First-principles data

When CaSO₄ (#8) is calculated with r2SCAN, the modulus of elasticity in shear is 6 GPa and the tensile modulus is 16 GPa. As measured, CaSO4 (Cmcm) has a shear modulus of 29.3 GPa (295 K, Voigt-Reuss-Hill average of measured elastic constants). As measured, CaSO4 (anhydrite, Cmcm) has a Young's modulus of 79 GPa.

We ran r²SCAN+U on NiCo(PO4)2 (P21/m) and found that its modulus of elasticity in shear is 56.3 GPa, its tensile modulus is 133 GPa, its Poisson ratio is 0.18, its density ρ is 3.95 g/cm3, its bulk modulus −V(∂P/∂V) is 69.7 GPa and its A_U is 0.42.

When V11As12 (R-3) is calculated with r2SCAN, the modulus of elasticity in shear is 64 GPa and the tensile modulus is 159 GPa.

When BaSi₂P₂ (#105) is calculated with r2SCAN, the modulus of elasticity in shear is 41.1 GPa, the tensile modulus is 101 GPa, the Poisson ratio is 0.23, the density ρ is 3.61 g/cm3, the bulk modulus −V(∂P/∂V) is 62.2 GPa and the A_U is 0.16.

When GdB3O6 (C2/c) is calculated with r2SCAN, the modulus of elasticity in shear is 45 GPa and the tensile modulus is 122 GPa.

We ran r2SCAN on DyNiSn (Pnma) and found that its modulus of elasticity in shear is 46.5 GPa, its tensile modulus is 121 GPa, its Poisson ratio is 0.30, its density ρ is 9.37 g/cm3, its bulk modulus −V(∂P/∂V) is 97.9 GPa and its A_U is 0.43.

When CeAgZnAs2 (P3m1) is calculated with r²SCAN+rVV10, the modulus of elasticity in shear is 17 GPa and the tensile modulus is 47 GPa.

When TaScCa₂N₄ (#10) is calculated with r2SCAN, the modulus of elasticity in shear is 139 GPa, the tensile modulus is 333 GPa, the Poisson ratio is 0.20, the density ρ is 6.04 g/cm3, the bulk modulus −V(∂P/∂V) is 183 GPa and the A_U is 0.05.

When AgSeO4 (C2/c) is calculated with r2SCAN, the modulus of elasticity in shear is 12.7 GPa, the tensile modulus is 31.7 GPa, the Poisson ratio is 0.24, the density ρ is 4.48 g/cm3, the bulk modulus −V(∂P/∂V) is 16.5 GPa and the A_U is 6.1.

We ran r²SCAN+rVV10 on Sn₃GaHf₅ (#193) and found that its modulus of elasticity in shear is 81 GPa and its tensile modulus is 201 GPa.

When Mn2In2O7 (Fd-3m) is calculated with r2SCAN, the modulus of elasticity in shear is 109 GPa and the tensile modulus is 280 GPa.

When IrRu₃La₂Ge₄ (#115) is calculated with r2SCAN, the modulus of elasticity in shear is 72.7 GPa, the tensile modulus is 183 GPa, the Poisson ratio is 0.26, the density ρ is 9.40 g/cm3, the bulk modulus −V(∂P/∂V) is 126 GPa and the A_U is 0.18.

We ran r2SCAN on parkerite-type Bi₂Rh₃S₂ and found that its modulus of elasticity in shear is 28.3 GPa, its tensile modulus is 74.8 GPa, its Poisson ratio is 0.32, its density ρ is 9.34 g/cm3, its bulk modulus −V(∂P/∂V) is 68.9 GPa and its A_U is 0.47.

When Sn₇Mn₅ (#107) is calculated with r2SCAN, the modulus of elasticity in shear is 32 GPa and the tensile modulus is 80 GPa.

We ran r2SCAN on Ag₆CaF₁₂ (#1) and found that its modulus of elasticity in shear is 12.0 GPa, its tensile modulus is 33.2 GPa, its Poisson ratio is 0.38, its density ρ is 5.28 g/cm3, its bulk modulus −V(∂P/∂V) is 39.4 GPa and its A_U is 2.5.

When C₁₄H₈ClCuN₅O₄ (#9) is calculated with r²SCAN+rVV10, the modulus of elasticity in shear is 4.8 GPa, the tensile modulus is 13.0 GPa, the Poisson ratio is 0.37, the density ρ is 1.92 g/cm3, the bulk modulus −V(∂P/∂V) is 15.4 GPa and the A_U is 2.9.

When Mg2Zn2In3 (Cmmm) is calculated with r2SCAN, the modulus of elasticity in shear is 12.7 GPa, the tensile modulus is 34.9 GPa, the Poisson ratio is 0.38, the density ρ is 5.85 g/cm3, the bulk modulus −V(∂P/∂V) is 42.6 GPa and the A_U is 2.5.

We ran r2SCAN on Al₆Ag (#166) and found that its modulus of elasticity in shear is 41.5 GPa, its tensile modulus is 109 GPa, its Poisson ratio is 0.31, its density ρ is 3.97 g/cm3, its bulk modulus −V(∂P/∂V) is 96.2 GPa and its A_U is 0.21.

When PtPd₄MgSb (#123) is calculated with r2SCAN, the modulus of elasticity in shear is 55.0 GPa, the tensile modulus is 147 GPa, the Poisson ratio is 0.34, the density ρ is 10.8 g/cm3, the bulk modulus −V(∂P/∂V) is 149 GPa and the A_U is 0.80.

We ran r2SCAN on SnBeAg₂S₄ (#121) and found that its modulus of elasticity in shear is 22 GPa and its tensile modulus is 60 GPa.

We ran r2SCAN on VNbB₂ (#38) and found that its modulus of elasticity in shear is 216 GPa, its tensile modulus is 514 GPa, its Poisson ratio is 0.19, its density ρ is 6.69 g/cm3, its bulk modulus −V(∂P/∂V) is 275 GPa and its A_U is 0.08.

When AgPdYLa (#38) is calculated with r2SCAN, the modulus of elasticity in shear is 20.0 GPa, the tensile modulus is 54.6 GPa, the Poisson ratio is 0.37, the density ρ is 7.25 g/cm3, the bulk modulus −V(∂P/∂V) is 67.1 GPa and the A_U is 0.27.

When NaCl-type LaTe is calculated with PBEsol, the modulus of elasticity in shear is 24 GPa and the tensile modulus is 63 GPa.

We ran r2SCAN on Ga₃PdMg₃ (#12) and found that its modulus of elasticity in shear is 35.1 GPa, its tensile modulus is 89.3 GPa, its Poisson ratio is 0.27, its density ρ is 5.14 g/cm3, its bulk modulus −V(∂P/∂V) is 60.8 GPa and its A_U is 1.0.